Computed values

According to r²SCAN, trigonal Al2EuSi2O8 (space group P-3, trigonal) has an electron density of states mass of 0.29 m_e, an effective density of conduction states at 300 K of 4e+18 per cm³, a distance to the next conduction band of its spin of 2.09 eV, a distance to the conduction bottom of the other spin of 0.15 eV and a distance to the next valence band of its spin of 0.00 eV.

At the GGA-PBEsol level, orthorhombic ZnBeSe2 (space group Pna21, orthorhombic) (pressure: 1.5 GPa) shows a lowest optical phonon at the zone centre (negative if imaginary) of 64.68 cm⁻¹, a mean electronic relative permittivity of 6.694 and a long-wavelength refractive index (mean over directions) of 2.587.

At the HSE06+D3 level, tetragonal In2CuLiTe4 (space group I-4, tetragonal) shows a calculated least direct gap of 1.79 eV, a density of 5.65 g/cm³ and an energy above competing phases of 5 meV/atom.

According to r2SCAN+U+rVV10, monoclinic MnAgTlBr4 (space group P21/m, monoclinic) has a mean electron effective mass of 0.54 m_e.

At the r²SCAN level, orthorhombic NiLa3 (space group Pnma, orthorhombic) shows an absorption of a small sphere in water (400 to 700 nm) of 16 μm²/μm³ and an absorption of a small sphere in water (700 to 1350 nm) of 4.1 μm²/μm³.

According to PET-MAD-S 1.6 (machine-learned potential), trigonal AlGa2N2P (space group P3m1, trigonal) has a bulk modulus of 144 GPa.

According to r²SCAN, rhombohedral Hf4N3 (space group R3m, rhombohedral) has an electrons outside the atoms per formula unit of 0.15.

At the SOGGA level, La2LuScO6 (space group P-6m2) shows a hole mass (harmonic mean over directions) of 1.617 m_e.

At the r2SCAN+rVV10 level, orthorhombic Sn2Tl2CsCl7 (space group Imm2, orthorhombic) shows an electrons per atom (filled shells, Cs 5p) of 6.0, a band centre from the valence band top (filled shells, Cs 5p) of -7.76 eV, an electrons per atom (filled shells, Tl 6s) of 1.9, a band centre from the valence band top (filled shells, Tl 6s) of -4.13 eV, an electrons per atom (filled shells, Tl 6p) of 0.8 and an electrons per atom (filled shells, Sn 5s) of 1.8.

According to HSE06+D3, C18H10Cl2O2S2 (space group P-1) (-0.75% uniaxial strain along [100]) has a calculated smallest direct gap of 2.061 eV, an energy relative to the unstrained cell of 0.096 meV/atom and a uniaxial stress, positive in tension of -0.103 GPa. As measured, unstrained C18H10Cl2O2S2 (P-1) has an optical gap of 2.08 eV (295 K, optical spectroscopy).

At the r2SCAN+rVV10 level, MgIn2Sb2 (space group R-3m) shows a formation energy of -0.20 eV/atom.

According to r²SCAN, tetragonal Ni5SiAs (space group P4/mmm, tetragonal) has a formation energy of -0.34 eV/atom.

According to PBEsol+DMFT, GaCr2C MAX phase has a largest lasting moment of a d shell in the paramagnet of 0.373 μB, a largest instantaneous moment of a d shell of 1.956 μB and a mass enhancement of the quasiparticles of 1.365.

According to r²SCAN, the (10-2) facet of triclinic Zn2Ag13 (space group P-1, triclinic) has a surface energy of 0.96 J/m2.

According to r2SCAN+rVV10, a P213 cobalt monosilicide (100)/P4/nmm calcium hydride bromide (001) stack (remark: this method failed a lab check: work of separation) has a work of separation of 0.333 J/m².

According to r²SCAN, cubic Zn8Se7S (space group F-43m, cubic) has a highest mode slope of 7.4 cm-1/GPa, a highest mode Gruneisen parameter of 1.77, a least Gruneisen parameter of modes from 50 cm-1 of -1.3 and a bulk modulus of 67 GPa.